When La3Al11 in Immm is calculated with r2SCAN meta-GGA, the bulk modulus B is 74 GPa.
We ran PET-OMat-S (machine-learned potential) on TiRuPt₂Si₅ in P3m1, No. 156 and found that its bulk modulus B is 157 GPa.
We ran r²SCAN+rVV10 on ZnSnSb₂ in F-43m, No. 216 and found that its bulk modulus B is 48 GPa. When ZnSnSb2 (I-42d) is measured, the bulk modulus is 52.6 GPa (polycrystal, from pulse-echo speeds of sound extrapolated to zero porosity).
When Ti3NbCo2 in P4/mmm is calculated with r2SCAN meta-GGA, the bulk modulus B is 171 GPa.
When Sr₃Ca₃As₄P₂ in P-62m, No. 189 is calculated with r²SCAN+rVV10, the bulk modulus B is 50 GPa.
We ran r2SCAN meta-GGA on Th₄N in Pm-3m, No. 221 and found that its bulk modulus B is 83 GPa.
When Cs₃KLi₄O₄ in P1, No. 1 is calculated with DFT (PBEsol), the bulk modulus B is 16 GPa.
We ran r2SCAN meta-GGA on VW₃Cr₂B₄ in Amm2, No. 38 and found that its bulk modulus B is 333 GPa.
We ran r2SCAN meta-GGA on TiNb₂Si₂ in P4/mbm, No. 127 and found that its bulk modulus B is 191 GPa.
When Co₂Cu in I4/mmm, No. 139 is calculated with EAM (force field), the bulk modulus B is 154 GPa.
We ran r2SCAN meta-GGA on BaTeO₄ in P2₁/c, No. 14 and found that its bulk modulus B is 56 GPa.
When Pr₃UN₄ in P2/c, No. 13 is calculated with r²SCAN+rVV10, the bulk modulus B is 158 GPa.
We ran r²SCAN+rVV10 on Dy₅Sb₃ in P6₃/mcm, No. 193 and found that its bulk modulus B is 76 GPa.
We ran r2SCAN meta-GGA on Mg₃Al₃N₅ in R3m, No. 160 and found that its bulk modulus B is 160 GPa.
When Ca₃PdPt₆B₂ in R-3m, No. 166 is calculated with r2SCAN meta-GGA, the bulk modulus B is 147 GPa.
When LaScCu2Sn2 in P-3m1 is calculated with r2SCAN meta-GGA, the bulk modulus B is 81 GPa.
We ran DFT (PBEsol) on Cr₃N₂ in R-3m, No. 166 and found that its bulk modulus B is 338 GPa.
We ran r2SCAN meta-GGA on cubic BN and found that its bulk modulus B is 392 GPa. When it is measured, the bulk modulus is 400 GPa (cubic).
We ran PET-OMat-S (machine-learned potential) on Tl₂ZnSiTe₄ in I-42m, No. 121 and found that its bulk modulus B is 21 GPa.
When NaIrTe₂ in R3m, No. 160 is calculated with DFT (PBEsol), the bulk modulus B is 48 GPa.
When BaAg₂Cl₆ in Immm, No. 71 is calculated with r²SCAN+rVV10, the bulk modulus B is 40 GPa.
When ZrSn₂Te₆ in R-3, No. 148 is calculated with DFT-LDA, the bulk modulus B is 41 GPa.
When Sr₂Sc₂O₅ in Pbam, No. 55 is calculated with r2SCAN meta-GGA, the bulk modulus B is 105 GPa.
When Sr₂CaLaIr in P4/mmm, No. 123 is calculated with DFT (PBEsol), the bulk modulus B is 34 GPa.